| Crystal | Space group | System | lab value | Method | Remark | Calculated band gap [eV] |
|---|---|---|---|---|---|---|
| MnS | P63mc | - | - | LDA | not the ground state | 0.00 |
| GeSiN2O | Cm, No. 8 | biaxial ε∥ = +0.5%, (001) plane | - | HSE06 | - | 5.36 |
| Zn2FeV3O11 | P-1, No. 2 | - | - | HSE06 | - | 3.66 |
| MnRh2Se4 | Fd-3m, No. 227 | - | - | HSE06 | - | 1.45 |
| ordered In0.5Al0.5N | R-3m, No. 166 | biaxial ε∥ = -0.8%, (11-20) plane | In0.5Al0.5N (alloy, wurtzite, P63mc): optical gap 2.56 eV (film, sputtered on sapphire, degenerate n-type 10^20-10^21 cm-3, Burstein-Moss shifted) | LDA | - | 1.86 |
| Li2LaBiSe4 | P2/m, No. 10 | - | - | DD-r2SCANH | - | 2.30 |
| Hf3Zr3Ge2N | P-31m | 2 + 2 superlattice | - | r2SCAN | - | 0.00 |
| ditungsten boride (W2B) | Fddd, No. 70 | - | W2B (I4/mcm): band gap 0 eV (a metal, no gap) | r2SCAN | - | 0.00 |